First-principles data

Sc3Pd2Zn3 [P-62m, hexagonal] | r2SCAN | color coordinate L* 80 | a* coordinate in CIELAB color space -1 | CIELAB b* 5 | chroma in the CIE L*a*b* colour space 6
La5Y3Te8 [R-3m, rhombohedral] | r²SCAN+rVV10 | elastic tensor component C11 95.8 GPa | elastic tensor component C12 35.7 GPa | elastic tensor component C13 57.8 GPa | elastic tensor component C33 75.1 GPa | elastic tensor component C44 51.8 GPa | elastic tensor component C14 -29.8 GPa
C11H12N2O2 [P21] | r²SCAN+rVV10 shifted to the HSE06 gap | index of refraction at 589 nm along a principal axis tilted 40° from a 1.58 | refractive index n_b at 589 nm 1.81 | refractive index at 589 nm at 29° to the c axis 1.92
SbP4O12 [C2/c, monoclinic] | r2SCAN | average QTAIM atomic volume of Sb 11.6 Å^3 | average QTAIM atomic volume of P 2.8 Å^3 | average QTAIM atomic volume of O 15.3 Å^3
YbPdIn4 [Cmcm, orthorhombic] | r2SCAN | unscreened intraband plasma energy 4.54 eV | lowest of the three principal unscreened plasma energies 3.69 eV | lowest plasmon energy 11.87 eV | LSPR quality factor −ε′/ε″ (λ = 633 nm) 0.46 | solar energy absorption of an opaque layer 31 % | daylight transmittance of a 10 nm film 18 %
KSbOSe [Cc, monoclinic] | r²SCAN+rVV10 | main component V_zz of the EFG tensor at K 0.78 ×10²¹ V/m² | K quadrupolar asymmetry parameter η_Q 0.69 | K quadrupolar coupling constant C_Q (absolute value) 1.14 MHz | highest K NQR frequency 0.611 MHz | main component V_zz of the EFG tensor at Sb -31.5 ×10²¹ V/m² | Sb quadrupolar asymmetry parameter η_Q 0.34
MgIn on Ge(001) | r2SCAN | areal energy density of the interface 0.57 J m-2
calcioaravaipaite (Ca2PbAlF9) | r²SCAN+rVV10 | electron mass 8° off the [1−10] direction 1.1 mₑ | electron mass 8° off the [110] direction 1.3 mₑ
Sn2VF6 [P-3m1] | r²SCAN+U | in-plane (ab) electron effective mass 0.63 mₑ | electron effective mass along c 1.1 mₑ
Sr2CaLaPt [P4/mmm, tetragonal] | r2SCAN | interband part of Im ε(ω) at a photon energy of 0.5 eV 54 | interband part of Im ε(ω) at a photon energy of 0.75 eV 35 | interband part of Im ε(ω) at a photon energy of 1 eV 24 | interband part of Im ε(ω) at a photon energy of 1.25 eV 21 | interband part of Im ε(ω) at a photon energy of 1.5 eV 17 | interband part of Im ε(ω) at a photon energy of 2 eV 7.6
Ca3Cu2Ag4 [C2/m, monoclinic] | r2SCAN | mean atomic volume 21.6 Å^3/atom
MgCdS2 [I-42d] | r2SCAN | B/G 3.16 | P-wave velocity V_P 4.95 km s⁻¹ | transverse wave speed c_T 2.34 km s⁻¹ | average elastic wave velocity v_m 2.63 km s⁻¹ | Debye characteristic temperature 272 K | κ_L,min 0.64 W/(m K)
C2H12F6N6Zr [P-1, triclinic] | r²SCAN+rVV10 | main component V_zz of the EFG tensor at Zr -4.59 ×10²¹ V/m² | Zr quadrupolar asymmetry parameter η_Q 0.67 | Zr quadrupolar coupling constant C_Q (absolute value) 19.6 MHz | highest Zr NQR frequency 5.47 MHz
wurtzite aluminum nitride [P63mc, hexagonal], V_Al–Ga_Al pair | HSE06 (remark: Ga_Al–v_Al can rearrange into a lower defect; another spin is within 0.1 eV) | total magnetic moment in charge state +1 0 μB
Cs2SrCaI6 [P21/c, monoclinic] | an estimate of Ce³⁺'s light (PBEsol ΔSCF and a learned potential's force constants) | estimated ΔE_Stokes(Ce³⁺) 0.18 eV | est. emission FWHM per band (Ce³⁺ doublet, 300 K) 161 meV
Cs2H2FI3 [Fmm2, orthorhombic] | optB88-vdW (remark: without LO-TO splitting) | highest phonon wavenumber at q = 0 (without LO–TO splitting) 2758 cm^-1
δ-Sb2Te, -0.75% biaxial strain in the (10-10) plane | rVV10 | calculated band gap 0.00 eV
Fe3Ge4Sb3 [Im-3m, cubic] | r2SCAN | ρ_calc 8.24 g/cc | energy relative to competing phases 253 meV atom⁻¹ | cohesion energy 3.49 eV/atom
MgZnO2 [P3m1, trigonal], +4.5% uniaxial strain along [0001], other dimensions held | r2SCAN | calculated band gap 2.15 eV; vs observed: Mg0.5Zn0.5O (alloy): band gap 4.5 eV (film, metastable solid solution)
PbZnTe2 [Amm2, orthorhombic] | r²SCAN+rVV10 | mean atomic volume 29.7 Å^3/atom
V3Mo4 [R-3, rhombohedral] | r2SCAN | formation energy per atom -0.13 eV/atom
CuPtGaO4 [Imma], at 300 K | r2SCAN | lattice thermal conductivity along the a axis within a single 100 nm grain 4.5 W/(m K) | lattice contribution to the thermal conductivity along b within one grain of size 100 nm 5.4 W/(m K) | c-axis κ_ph within one 100 nm crystallite 3.8 W/(m K)
TaSeS [R3m] | r²SCAN+rVV10 | reflectance trough wavelength 670 nm | reflectance at the local minimum of the reflection spectrum 27 %
Sr8As5H [I-4, tetragonal] | r²SCAN+rVV10 | n-type DOS effective mass 3.0 mₑ | conduction band effective density of states N_c at room temperature 1.3e+20 per cm³ | CB1–CB2 separation 0.22 eV | valence-band hole effective mass 1.1 mₑ | m*_DOS,h 2.4 mₑ | effective valence band density of states (300 K) 9.3e+19 per cm³